Experimental results

composition & method & conventional cell volume [Å³] \\
\hline
C5H8P2O7S2 (C2/c, Z = 4, 100 K, diffraction) & experiment & 1017 \\
H2PbCSO3F (C2/c, Z = 8, 100 K, diffraction) & experiment & 863.3 \\
Rb2C2 (Pnma, 16 atoms per cell, powder) & experiment & 434.7 \\
KCoH10C4N2O7 (P2/c, Z = 2, 173 K, diffraction) & experiment & 490.6 \\
NaMgH3 (Pnma, Z = 4, diffraction) & experiment & 227.6 \\
PbI2 (P-3m1, Z = 1, diffraction) & experiment & 125.4 \\
YFe2 (C15 cubic Laves phase, Fd-3m, 24 atoms per cell, 300 K, powder XRD) & experiment & 398.2 \\
C10H6CoN6NaO8 (P-1, 32 atoms per cell, 293 K, diffraction) & experiment & 346 \\
TiCo2 (MgNi2 type (C36), P63/mmc, 24 atoms per cell, Co-rich side, X-ray diffraction) & experiment & 297.6 \\
Rb2Co2O3 (Pnma, 28 atoms per cell, diffraction) & experiment & 568.7 \\
Os2Zr (C14, P63/mmc, 12 atoms per cell) & experiment & 201.4 \\
CdI14 (P3m1, 30 atoms per cell, diffraction) & experiment & 1490 \\